Calculated properties

Ta₈B₁₁ [Imm2] was studied in r²SCAN, where its Bader partial charge averaged over Ta sites equals 1.32 e and its Bader partial charge averaged over B sites equals -0.96 e. Cs₃MnF₅ [I4/mcm] was studied in r²SCAN+U, where its Bader partial charge averaged over Cs sites equals 0.91 e, its Bader partial charge averaged over Mn sites equals 1.55 e and its Bader partial charge averaged over F sites equals -0.85 e. Within HSE06, cubic GeTe is found to have a calculated min. direct gap of 0.49 eV and a calculated band gap including spin-orbit coupling of 0.34 eV. When GeTe (distorted rock salt, R3m) is measured, the band gap is 0.6 eV. TlSe-type In₀.₅Ga₀.₅Te [I4/mcm] was studied in r²SCAN+rVV10, where its reflectance at 450 nm equals 51 %, its reflectance at 550 nm equals 47 %, its reflectance at 633 nm equals 44 % and its reflectance at 650 nm equals 44 %. Sc₈N₅ [R3̄m] was studied in r²SCAN, where its ρλ along the worst axis equals 151 ×10⁻¹⁶ Ω m². SnFe3Ge2 [P6/mmm] was studied in SevenNet-l3i5 (machine-learned potential), where its lowest optical-branch frequency at the BZ center (negative for an imaginary mode) equals 47.14 1/cm. alpha-CsPbCl₃ was studied in vdW-DF-cx, where its B_0 equals 24 GPa. Experimentally, CsPbCl3 (Pm-3m) has a bulk modulus of 20.5 GPa (cubic perovskite, single crystal, 323 K, adiabatic, Hill average from single-crystal elastic constants, ultrasonic pulse). Within r²SCAN+rVV10, Cs₂VTeSe₂ [C2/m] is found to have an atomic volume of 38.8 Å³ per atom. Pt(111) on SnO2-ended BaSnO3(001) (cubic perovskite structure) was studied in r²SCAN+rVV10 with HSE06 band edges, where its n-type Schottky barrier height equals 0.637 eV. Ce₂SF₄ [R3̄m] was studied in r²SCAN+U, where its energy above hull (E_hull) equals 7 meV atom⁻¹ and its density ρ equals 5.84 g cm⁻³. Within rVV10, TiAs₂S₆ [R3] (+0.75% biaxial strain in the (0001) plane) is found to have a ΔE vs. the undeformed cell of 0.624 meV atom⁻¹ and a mean in-plane normal stress in the tension-positive convention of 0.542 GPa. The (110) face of TiAl₈ [I4/mmm] (12.2 Å film) was studied in PBEsol+DMFT, where its calculated band gap E_g equals 0.00 eV. Within PET-OMAD-S (machine-learned potential), Nb₃CAs [Cmcm] is found to have a lowest optical-branch frequency at the BZ center (negative for an imaginary mode) of 89.52 1/cm. Within optB86b-vdW, Mg2AgAu4 [I4/mmm] is found to have a ΔH_f of -0.33 eV atom⁻¹. Within the study of a defect (r²SCAN+rVV10, against HSE06's band edges), the point defect Fe(Si) in SiSe₂ [P2₁/c] is found to have a defect formation energy at mid-gap under the most favorable growth conditions of 0.68 eV. Within HSE06 with spin–orbit coupling, free holes in YAB (YAl₃(BO₃)₄) [R32] (remark: The holes are so heavy that they may hop rather than move in bands, which the calculation assumes) is found to have a S (300 K, doping 1e+18 cm⁻³) of 832 μV K⁻¹, a S (300 K, doping 1e+19 cm⁻³) of 634 μV K⁻¹, a S (300 K, doping 1e+20 cm⁻³) of 435 μV K⁻¹ and a S (300 K, doping 1e+21 cm⁻³) of 235 μV K⁻¹. Cs3RbZn2F9 [P-3m1] was studied in r²SCAN, where its net spin moment equals 0.07 Bohr magnetons per atom. V₂PdGa [P4/mmm] was studied in MACE-MPA-0 (machine-learned potential), where its lowest optical-branch frequency at the BZ center (negative for an imaginary mode) equals 110.6 1/cm. Within GGA-PBEsol, Ti₂Si [P6̄2m] is found to have a ΔH_f of -0.74 eV atom⁻¹. Within r²SCAN, TiRh₅Ga₄ [P4/mmm] is found to have a CIE L* of 75, an a* (CIELAB colour) of -2, a b* of 2 and a C* (CIELAB color) of 3. The neutral point defect v(Ag) in AgMg₂GaS₄ [I4̄2m] was studied in r²SCAN+rVV10, where its change in total supercell magnetisation on introducing a vacancy equals 0.00 Bohr magnetons. The point defect Hᵢ in ordered GaSb₀.₇₅As₀.₂₅ [I4̄2m] was studied in r²SCAN+rVV10 with HSE06 band edges, where its zero-phonon line for electron capture in charge state 0 equals 0.70 eV and its Franck-Condon shift d_FC for capture of an electron by a center of charge 0 equals 1.18 eV. Within r²SCAN+rVV10 with HSE06 band edges, As on Se's site in Sr2Ge2Se5 [P21/c] (site 4e at 0.1 0.09 0.94, in the growth that favours it most) (remark: further charges may be stable) is found to have an energy of formation for net charge +1 with the electron chemical potential at the VBM of 0.04 eV and an energy of formation for net charge -1 with the electron chemical potential at the VBM of 2.00 eV. Within r²SCAN+rVV10, Cs₃CdPu₂S₆ [C2/m] is found to have a Pu-site μ_spin magnitude (incl. SOC) of 4.20 Bohr magnetons and a net spin magnetic moment including spin–orbit interaction of 8.69 μB per formula unit.